According to AM05, AlB2-type thorium disilicide has a volume of 20 Å³/atom. In experiments on it, the volume is 19.35 Å³/atom (diffraction).